Computed values

At the r²SCAN level, ScGeAsTe4 in Pnma, No. 62 (temperature: 300) shows a r2SCAN BTE lattice thermal conductivity along c at 300 K of 1.01 W/m-K.

According to r²SCAN, Ti3Cu2Au in P4mm, No. 99 has a max. atomic-sphere spin moment ms of 0.49 μ_B.

At the r²SCAN+rVV10 level, FeC6N2H4Br2 in Pmc21, No. 26 shows an E_f of -0.08 eV atom⁻¹.

According to HSE06, TlAcOBr2 in P4/nmm, No. 129 has a calculated lowest direct bandgap of 2.94 eV, a calculated electronic band gap Eg with SOC included of 2.73 eV and a calculated lowest direct energy gap with spin–orbit effects of 2.91 eV.

At the r²SCAN + spin-orbit coupling level, CsCl-type BaTe (remark: The undoped crystal's own electrons and holes change the coefficient by 10 μV/K or more up to 10¹⁸ per cm³ at 900 K, and the second set's often at heavier doping and lower temperature too. Those values hang on the gap, and on giving electrons and holes the same relaxation time. r2SCAN usually makes a gap too narrow. HSE06 gives these bands a gap of 1.42 eV) shows an intrinsic conductivity normalised by the relaxation time τ at 600 K of 0.00017 ×10¹⁸ per Ω m s and an intrinsic conductivity normalised by the relaxation time τ at 900 K of 0.012 ×10¹⁸ per Ω m s.

At the r²SCAN level, the (1 0 -1) surface of Ca2AlTaO6 in P21/c, No. 14 (top layer half a plane of O, then half a plane of O, O, Ca2AlTa, O and 2 O, from the bulk band edges) shows a VBM depth below vacuum of 7.13 eV.

According to GGA-PBEsol, IrAg7 in Fm-3m, No. 225 (at p = 12 GPa) has a V/N of 15.1 Å³/atom.

At the r²SCAN level, Ti2GeWN6 in P21/m shows a ρ of 5.88 g cm⁻³, an atomisation energy per atom of 5.96 eV atom⁻¹ and a D(EF) of 0.13 per eV per atom.

According to r²SCAN+rVV10, BiCrSe3 in P21/m, No. 11 has an ionisation energy of the monolayer of 5.63 eV, a monolayer electron affinity χ of 4.98 eV, a M_tot (monolayer) of 3 μB per formula unit, an out-of-plane distance between a layer's outermost nuclei of 6.54 angstrom, a monolayer strain on release from the crystal of 0.0 % and a bulk interlayer spacing of 9.47 angstrom.

According to r²SCAN, LaAg8Al4 in I4/mmm, No. 139 has an E_f of -0.22 eV atom⁻¹.

At the MACE-MPA-0 (machine-learned potential) level, AuPt2Zn in I-4m2 shows a lowest zone-center optical phonon frequency (negative if imaginary) of 70.72 cm⁻¹.

According to Boltzmann equation in r²SCAN+rVV10, Zn2TeSe in R3m, No. 160 has a ratio of coherence conductivity κc to total lattice thermal conductivity κL at 300 K (BTE with the r2SCAN functional) of 1.00 %, a ratio of largest to smallest principal lattice thermal conductivity at 300 K from the phonon Boltzmann equation at the r²SCAN level of 1.06, a minimum over directions of the lattice thermal conductivity κl at 300 K from r2SCAN Boltzmann transport of 11.53 W/m-K, a mean fractional phonon linewidth at T = 300 K from r²SCAN Boltzmann transport calculations of 1.10 % and a r²SCAN+rVV10 κl,avg at T = 300 K of 12.0 W/m-K.

According to PBEsol+DMFT at 600 K, paramagnetic, Ni2VO4 in I41/amd, No. 141 (double counting: following, bands: pbesol, kelvin: 600) has a DMFT band gap in the paramagnetic phase of 0.0 eV, a largest dynamically screened local magnetic moment along a single axis in the paramagnetic phase (DMFT) of 1.86 μ_B and a largest DMFT instantaneous local moment m_inst along the spin quantisation axis of 1.90 μ_B.

According to r²SCAN, La2Co2Zn2C in C2/m, No. 12 has a max. atomic-sphere spin moment ms of 0.88 μ_B.

According to r²SCAN, Sc5TiP6 in C2/m, No. 12 has an intraband plasma frequency of 3.41 eV, a root-mean-square Fermi velocity of 6.28 ×10⁵ m/s, a figure of merit ρ0λ of 27.0 ×10⁻¹⁶ Ω m², a smallest principal plasma frequency of 3.30 eV, a Drude plasma energy (maximum over directions) of 3.53 eV and a figure of merit ρλ along the optimal transport axis of 25.2 ×10⁻¹⁶ Ω m².

According to r²SCAN, chalcopyrite CuAlSe2 in I-42d (-2% biaxial strain in the (100) plane) has a lowest zone-center optical phonon frequency (negative if imaginary) of 60.73 cm⁻¹, an average high-frequency dielectric constant of 6.952 and a zero-frequency electronic refractive index (directional average) of 2.637. When unstrained CuAlSe2 (chalcopyrite, I-42d) is measured, the electronic permittivity is 6.3 (from refractive index squared) and the refractive index is 2.6.

At the r²SCAN+rVV10 level, C15H18O2 in P-1, No. 2 shows an electron effective mass of 3.30 m₀.

At the r²SCAN level, ScHfC in Pmmn, No. 59 (remark: metallic, and in good metals electrons carry most of the heat) shows a K/G of 1.50, a vl of 5.36 km s⁻¹, a transverse sound velocity of 3.19 km s⁻¹, an average sound velocity of 3.53 km s⁻¹, a Debye temperature TD of 410 K and a theoretical minimum κL of 0.99 W/m-K.

At the B3LYP level, C15 ZrZn2 shows a total magnetic moment per atom of 0.32 μB/atom. Experimentally, it has a saturation moment per atom of 0.05667 μB (quoted from earlier work).

According to r²SCAN+rVV10, AgCuHgSnSe4 in I-4 has a K/G of 3.77, a vl of 3.47 km s⁻¹, a transverse sound velocity of 1.54 km s⁻¹, an average sound velocity of 1.74 km s⁻¹, a Debye temperature TD of 175 K and a theoretical minimum κL of 0.42 W/m-K.

According to r²SCAN+rVV10, K2TiSb2S6 in C2/m, No. 12 has a valence-band separation Ev1 − Ev2 of 1.36 eV.

According to r²SCAN, Ti2Pt3Ag in Pmmm, No. 47 has a V/N of 15.7 Å³/atom.

At the r²SCAN+rVV10 level, CsKPaBr6 in P-31c, No. 163 shows a magnetic polarization J of 0.030 T.

At the r²SCAN+rVV10 level, francisite-type BiCu3O2(SeO3)2Br shows a stiffness matrix element C44 of 27.5 GPa, a stiffness matrix element C55 of 22.5 GPa and a stiffness matrix element C66 of 30.4 GPa.

According to r²SCAN, a neutral Y-on-Ni antisite (site 3 of 4) in Y3PtNi8 in Cm (36-atom cell, from the pure elements) has an E_form of 1.51 eV.

At the r²SCAN+U level, CsPuIrO6 in C2/m, No. 12 shows a V/N of 16.9 Å³/atom.

At the r²SCAN with HSE06 band edges level, the interface between crystalline Re3Hf and amorphous ZrO2 (remark: a learned potential made the glass; doubtful) shows an EF − Ev at the interface of 3.954 eV.

According to r²SCAN, CdHPO3 in R-3 has a centroid of the Cd-projected phonon DOS of 121 cm⁻¹, a centroid of the H-projected phonon DOS of 1436 cm⁻¹, a centroid of the P-projected phonon DOS of 582 cm⁻¹ and a centroid of the O-projected phonon DOS of 478 cm⁻¹.

At the SevenNet-0+D3(BJ) (machine-learned potential) level, a two-dimensional (2D) nanosheet of ZnBi2F12 in P-1, No. 2 (thickness of 2 layers) shows an energy of cleavage of 0.02 J m⁻².

According to PET-OMAD-S (machine-learned potential), ScNbAs in P4/nmm has a lowest zone-center optical phonon frequency (negative if imaginary) of 124.9 cm⁻¹.

According to r²SCAN+rVV10, TlCuZn2Br6 in C2/c, No. 15 has a number of electrons in occupied 6s states per Tl atom of 2.0, an occupied Tl 6s band centre relative to the VBM of -4.46 eV, a number of electrons in occupied 6p states per Tl atom of 0.8, a number of electrons in occupied 3d states per Cu atom of 9.9, an occupied Cu 3d band centre relative to the VBM of -0.69 eV and a number of electrons in occupied 3d states per Zn atom of 10.

According to GLLB-SC, B1 AlN ((001) plane strained biaxially by +2.4%) has a calculated Eg^dir of 7.340 eV. As measured, AlN (F-43m) has a smallest direct gap of 5.93 eV (film, spectroscopic ellipsometry).